## CuMo2Cl7 in P-1, #2
r²SCAN+rVV10 results
heat of formation: -1.12 eV atom⁻¹

## LiAgGe2Cl6 in R3, #146
DFT (r2SCAN) results
calculated band gap: 4.03 eV

## Mg4ScPS4 in Pm, #6
DFT (r2SCAN) results
effective electron mass mn* in the direction of lowest mass: 0.15 mₑ
m*_DOS,e: 0.70 mₑ
vertical energy gap from the conduction band edge to the next band up: 1.38 eV
minimum energy separation to the next conduction band for states near the CBM: 1.21 eV
abs(Ec↑ − Ec↓): 0.00 eV
minimum eigenvalue of the hole effective-mass tensor: 0.24 mₑ

## palladium(II) selenide in P6_3/mmc, #194
DFT-PBEsol results
heat of formation: -0.30 eV atom⁻¹

## Mn2CuGe in P4/nmm, #129
r²SCAN+rVV10 results
density: 7.86 g cm⁻³
ΔE vs. competing phases: 59 meV/atom
crystal binding energy relative to isolated atoms: 3.88 eV atom⁻¹
DOS(EF): 0.37 per eV per atom

## LiCu3O2 in R-3m, #166, temperature: 300, bands: hse06, carriers: holes, doping: 19
phonons at Γ and the response to a field (r²SCAN) results
ε_static as supplied to AMSET: 14.6
effective polar optical phonon energy: 30 meV

## rhombohedral FeF3 in R-3c, transition: Néel
PBE+U linear response, mean field results
T_N^MFA (linear response): 562 K

## Bi3(BF4)2F7 in P-42m, #111
DFT (r2SCAN) results
V/N: 17.1 Å^3/atom

## half-Heusler MnPtSn in F-43m, at 3 GPa
MACE-MPA-0 (machine-learned potential) results
lowest zone-center optical phonon frequency (negative if imaginary): 153.0 cm⁻¹

## rocksalt barium sulfide in Fm-3m, #225
PBE+D3(BJ) results
calculated band gap: 2.19 eV
experiment: band gap = 3.8 eV (rock salt, indirect)

## SrCrO2 in P4/mmm, #123
DFT (r2SCAN) results
calculated smallest direct gap: 1.14 eV

## Cd(NO3)Br in Pna2_1, #33
r²SCAN+rVV10 results
ΔE vs. competing phases: 34 meV/atom

## AlCrO3 in R-3, #148, transition: Néel
r²SCAN linear response results
paramagnetic Curie temperature θp from linear-response theory: -431 K
magnon band width W_mag (linear-response method): 77 meV
magnon velocity vm calculated by the linear-response method: 23.1 km/s

## Ba2Cu3O4Cl2 in I4/mmm
r²SCAN+rVV10 results
V/N: 18.9 Å^3/atom
experiment: volume = 19.10 Å³/atom (diffraction)

## BiInTe3 in P3m1, #156
r²SCAN+rVV10 results
heat of formation: -0.31 eV atom⁻¹

## δ-Al3Ni2 in P-3m1, #164, +3% uniaxial strain along [0001]
PW91 results
electronic DOS in a window of about ±0.2 eV centered on the Fermi energy: 0.274 states/eV per atom
uniaxial stress σ (positive in tension): 7.110 GPa

## InAlO3 in I4/mcm
HSE06@PBE results
calculated direct gap Eg,dir: 1.954 eV

## rhombohedral potassium niobate in R3m, #160, at 6 GPa
GW (G0W0 from PBE) results
calculated direct gap Eg,dir: 3.952 eV

## CsLiF2 in P4/mmm, #123
r²SCAN+D4 results
calculated band gap: 4.55 eV

## CaAu in Cmcm, #63
r²SCAN+rVV10 results
current spin polarisation (positive for majority spin): 0.0 %
root-mean-square band velocity at EF: 5.98 10⁵ m/s
ħω_p (minimum over directions): 4.05 eV
resistivity–mean free path product: 13.8 10⁻¹⁶ Ω m²
best-axis ρλ product: 9.9 10⁻¹⁶ Ω m²
resistivity scaling figure of merit ρ0 × λ (worst axis): 19.3 10⁻¹⁶ Ω m²

## La2YIr2 in P4/mbm
DFT (r2SCAN) results
heat of formation: -0.68 eV atom⁻¹

## Mg4Cd3O7 in R-3m, #166
DFT-PBE results
hole conductivity effective mass (directional harmonic mean): 1.164 mₑ

## SnNbO3 in R3m
DFT (r2SCAN) results
V/N: 13.7 Å^3/atom

## KFe4As4 in Cmmm, #65
r²SCAN+rVV10 results
heat of formation: -0.16 eV atom⁻¹

## Ga3In2N5 in R-3m, #166
HSEsol results
calculated direct gap Eg,dir: 1.787 eV
experiment: Ga3In2N5 (alloy, P63mc): band gap = 2.05 eV (film, optical transmission)

## Sn3ZnO4 in I4mm, #107, 2D sheet, 1 layer
PBE+D3(BJ) results
energy of cleavage: 0.46 J/m²

## Sc3Au4Zn2 in Amm2, #38
DFT (r2SCAN) results
heat of formation: -0.71 eV atom⁻¹

## CrFeCo2 in P4/mmm, #123
DFT (r2SCAN) results
max. atomic moment: 2.96 Bohr magnetons
magnetization: 0.47 T
magnitude of the spin polarization at the Fermi level: 91 %

## SrMg2Pt in Cmcm, #63
r²SCAN, from the optical spectrum results
plasma frequency ωp of the free electrons: 4.28 eV

## B3 aluminum phosphide
GW (G0W0 from PBE) results
calculated band gap: 2.31 eV
experiment: band gap = 2.45 eV (300 K)

## TaNbGe in P3m1, #156
DFT-PBEsol results
V/N: 17.8 Å^3/atom

## platinum
DFT (r2SCAN) results
electronic DOS in a window of about ±0.4 eV centered on the Fermi energy: 1.426 states/eV per atom